First-principles data

LaCrOS2 (Pnma, no. 62) by r2SCAN → V/N 17.7 Å^3/atom [experiment: volume = 17.41 Å³/atom (diffraction)]
In2TeSe2 (I41md, no. 109), Se-site vacancy by r2SCAN+rVV10 with HSE06 band edges → charge-state transition level (2+/0) referenced to the VBM 0.37 eV, charge-state transition level (2+/0) under the CBM 1.83 eV, charge-state transition level (0/-) referenced to the VBM 1.84 eV, charge-state transition level (0/-) under the CBM 0.36 eV, charge-state transition level (-/2-) referenced to the VBM 1.95 eV, charge-state transition level (-/2-) under the CBM 0.25 eV
Ag3PdF8 (R-3m), (01-12) surface, ending in F over 2 Ag and, on the other side, ending in F over 2 F by r2SCAN → surface energy γ̄ (mean of top and bottom surfaces) 0.49 J/m², directionally averaged mean tensile surface stress f 0.8 N/m
ScHf2Zr3 (P-62m) by r2SCAN → wavelength of the dip in R(λ) 720 nm, reflectance at the dip minimum 53 %
CrGeWO6 (P42nm), at 600 K by r2SCAN+U → κL ∥ a (within one 100 nm grain) 6.9 W/m-K, κL along b in a single 100 nm grain 6.9 W/m-K, lattice thermal conductivity κL of an individual 100 nm crystallite along the c axis 6.3 W/m-K
Ge2As2Te5 (P-3m1, no. 164), -1.5% uniaxial deformation along [11-20] by HSE06 → theoretical bandgap energy 0.46 eV
Al5PSb4 (I-4), (100) surface, 4.7 Å film by LDA → theoretical bandgap energy 0.00 eV
1T-niobium ditelluride, at 1 GPa by optB88-vdW → lowest optical phonon frequency at Γ (imaginary shown as negative) 105.5 cm⁻¹
tetraindium triselenide (Pnnm, no. 58) by r2SCAN + spin-orbit coupling (remark: The undoped crystal's own electrons and holes change the coefficient by 10 μV/K or more up to 10¹⁸ per cm³ at 600 K and up to 10¹⁹ at 900 K, and the second set's often at heavier doping and lower temperature too. Those values, of which some even have their sign reversed, hang on the gap, and on giving electrons and holes the same relaxation time. r2SCAN usually makes a gap too narrow. HSE06 gives these bands a gap of 0.59 eV) → intrinsic Seebeck coefficient along the a axis at 300 K -388 uV/K, intrinsic Seebeck coefficient along the a axis at 600 K -245 uV/K, intrinsic Seebeck coefficient along the a axis at 900 K -224 uV/K, intrinsic Seebeck coefficient along the b axis at 900 K -73 uV/K
K4Na2BiSb (P-6m2, no. 187) by r2SCAN shifted to the HSE06 gap + spin-orbit coupling → theoretical absorption onset energy minus bandgap 0.40 eV, threshold energy for direct absorption of 10 per micrometer 1.68 eV, direct optical absorption coefficient α at λ = 589 nm 25 per μm, ideal solar cell efficiency for a 0.5 μm thick absorber with direct absorption only 2.1 %
BaCaAu2As2 (Pnnm), (010) surface by r2SCAN+rVV10 → surface energy σ 0.86 J/m²
Ga2TeS2 (Cc, no. 9) by r2SCAN shifted to the HSE06 gap → principal refractive index at 589 nm (20° from a) 2.79, n (E ∥ b, λ = 589 nm) 3.01, refractive index at 589 nm at 50° to the c axis 2.99
Ag2BaSnSe4(001)/Ca2Ta2O7(100) junction by r2SCAN+rVV10 → shortest distance across the interface 2.09 Å, interface dipole potential step ΔV 0.26 eV
Hg2BeTe3 (Cmc21), Li on Hg's site, in the growth that favours it most by r2SCAN+rVV10 with HSE06 band edges → formation energy at the VBM for charge state 0 0.49 eV, formation energy at the VBM for charge state -1 0.51 eV
NiGeS (P213, no. 198), temperature: 600, bands: hse06, carriers: holes, doping: 19 by strained cells' levels (r2SCAN, without spin-orbit coupling) → hole deformation potential 1.9 eV
YGa2(0001)/hexagonal CdSe(0001)B junction, lattice match 3 by r2SCAN+rVV10 (remark: this method failed a lab check: work of separation) → work of separation W_sep 2.39 J/m²